Simulation summary

At the PBE+D3 level, a 2D form of Ga1 In3 Se2 Te2 (-1% uniaxial strain in its plane, at right angles to a shortest lattice vector) (remark: doubtful) shows a hole effective mass mh* harmonically averaged over directions of 0.244 m0. According to GLLB-SC, Be1 S2 Zn1 in P3m1 has a hole effective mass mh* harmonically averaged over directions of 0.596 m0. At the MS2 level, Cd1 Se2 Zn1 in P-4m2 shows a hole effective mass mh* harmonically averaged over directions of 0.237 m0. According to GGA-PBEsol, K4H3Cl in Pm-3m (remark: doubtful) has a hole effective mass mh* harmonically averaged over directions of 1.678 m0. According to GGA-PBEsol, Ag1 F1 Sr1 Te1 in P4/nmm has a hole effective mass mh* harmonically averaged over directions of 0.415 m0, an arithmetic mean of the Voigt and Reuss shear moduli of 23.28 GPa, a Young's modulus (Voigt–Reuss–Hill average) of 60.99 GPa, a stiffness matrix element C11 of 97.85 GPa and a stiffness matrix element C12 of 33.06 GPa. According to TASK, B1 SrS has a hole effective mass mh* harmonically averaged over directions of 0.630 m0. According to mBJ, B2 Ga1 N2 P1 in Amm2 has a hole effective mass mh* harmonically averaged over directions of 0.816 m0. According to vdW-DF-cx, wurtzite ZnS in P63mc has a hole effective mass mh* harmonically averaged over directions of 0.430 m0. When ZnS (P63mc) is measured, the hole mass is 0.49 m_e (in the basal plane, top). According to GGA-PBE, T2-MgAl2C2 in P-3m1 (+2% uniaxial strain along [11-20]) (remark: doubtful) has a hole effective mass mh* harmonically averaged over directions of 0.609 m0. At the GLLB-SC level, Al1 N2 Sc1 in R-3m (-0.8% biaxial strain in the (0001) plane) shows a hole effective mass mh* harmonically averaged over directions of 0.632 m0. According to r2SCAN meta-GGA, O1 Zn1 (+2% biaxial strain in the (0001) plane, other dimensions held) has a hole effective mass mh* harmonically averaged over directions of 0.536 m0, a total energy per atom referenced to zero strain of 9.469 meV per atom and an average in-plane stress (tensile positive) of 6.219 GPa. As measured, unstrained O1 Zn1 (wurtzite, P63mc) has a hole mass of 0.59 m_e (single value). According to GGA-PBEsol, Al1 Ga2 N4 Sc1 in Cmmm (remark: doubtful) has a hole effective mass mh* harmonically averaged over directions of 0.417 m0. According to GLLB-SC, MgCN2 in R-3m (-1.2% biaxial strain in the (0001) plane) has a hole effective mass mh* harmonically averaged over directions of 1.520 m0. At the GGA-PBEsol level, Al1 Ge1 H1 Sr1 in P3m1 shows a hole effective mass mh* harmonically averaged over directions of 0.583 m0, an arithmetic mean of the Voigt and Reuss shear moduli of 42.28 GPa, a Young's modulus (Voigt–Reuss–Hill average) of 100.1 GPa, a stiffness matrix element C11 of 145.1 GPa and a stiffness matrix element C12 of 38.87 GPa. According to DFT-LDA, half-Heusler TiCoSb (+2.4% biaxial strain in the (001) plane) has a hole effective mass mh* harmonically averaged over directions of 0.745 m0. When unstrained TiCoSb (half-Heusler C1b, F-43m) is measured, the hole mass is 1.9 m_e (single crystal, heavy holes, ARPES). At the GGA-PBEsol level, Mg1 Te3 Zn2 in P3m1 (on the lattice of MgCd2Te3) shows a hole effective mass mh* harmonically averaged over directions of 0.190 m0. At the GGA-PBEsol level, hexagonal La2O2S (+4.5% biaxial strain in the (0001) plane) (remark: doubtful) shows a hole effective mass mh* harmonically averaged over directions of 1.798 m0. According to GGA-PBE, B1 In3 P4 in P-43m (remark: doubtful) has a hole effective mass mh* harmonically averaged over directions of 0.504 m0. At the DFT-LDA level, Al2 S1 Se1 in P-6m2 (+4.5% biaxial strain in the (0001) plane) shows a hole effective mass mh* harmonically averaged over directions of 0.410 m0. According to DFT-LDA, zinc-blende CdSe (-0.8% uniaxial strain along [001]) has a hole effective mass mh* harmonically averaged over directions of 0.132 m0, a total energy per atom referenced to zero strain of 0.144 meV per atom and a uniaxial stress (+ tensile, − compressive) of -0.205 GPa. Experimentally, unstrained CdSe (P63mc) has a hole mass of 0.6 m_e. According to GGA-PBEsol, half-Heusler TiNiSn in F-43m has a hole effective mass mh* harmonically averaged over directions of 0.924 m0, an arithmetic mean of the Voigt and Reuss shear moduli of 74.02 GPa, a Young's modulus (Voigt–Reuss–Hill average) of 188.3 GPa, a stiffness matrix element C11 of 243.5 GPa, a stiffness matrix element C12 of 84.90 GPa and a stiffness matrix element C44 of 70.68 GPa. In the lab, it shows a shear modulus of 67.5 GPa (half-Heusler, isotropic polycrystal, printed as c44, RUS) and a Young's modulus of 171.6 GPa. According to PBE+D3(BJ), Al1 Ga1 O4 Zn1 in Imma (+2.4% biaxial strain in the (001) plane, other dimensions held) (remark: doubtful) has a hole effective mass mh* harmonically averaged over directions of 1.632 m0. According to GGA-PBEsol, O5 Ta1 V1 in P21/m (at 6 GPa) has a hole effective mass mh* harmonically averaged over directions of 2.474 m0. At the TASK level, cubic Pb2MgWO6 (on the lattice of Ba2MgWO6) (remark: doubtful) shows a hole effective mass mh* harmonically averaged over directions of 1.913 m0. According to optB88-vdW, MoWS4 in P-6m2 (+1.6% biaxial strain in the (0001) plane) has a hole effective mass mh* harmonically averaged over directions of 0.668 m0. According to GGA-PBEsol, zinc-blende AlP in F-43m (at 0.5 GPa) has a hole effective mass mh* harmonically averaged over directions of 0.345 m0. At the rSCAN level, Ga1 P1 (+0.75% biaxial strain in the (001) plane) shows a hole effective mass mh* harmonically averaged over directions of 0.219 m0, a total energy per atom referenced to zero strain of 1.044 meV per atom and an average in-plane stress (tensile positive) of 1.103 GPa. Experimentally, unstrained Ga1 P1 (F-43m) has a hole mass of 0.5 m_e (298 K). At the mBJ+SOC level, K1 Li1 Te1 in P4/nmm (at 1 GPa) (remark: doubtful) shows a hole effective mass mh* harmonically averaged over directions of 0.824 m0. According to GGA-PBE, W2MoO9 in Cmmm (-1% biaxial strain in the (010) plane) (remark: doubtful: the gap is so narrow that the bands may be inverted) has a hole effective mass mh* harmonically averaged over directions of 1.899 m0. According to rev-vdW-DF2, Ga1 In1 N2 in I-42d (remark: doubtful: the gap is so narrow that the bands may be inverted) has a hole effective mass mh* harmonically averaged over directions of 0.089 m0. At the GGA-PBEsol level, La1 O3 Sc1 in P-3m1 (on the lattice of LaYO3) shows a hole effective mass mh* harmonically averaged over directions of 3.417 m0. According to GGA-PBEsol, fluorite-type SrF2 has a hole effective mass mh* harmonically averaged over directions of 2.114 m0.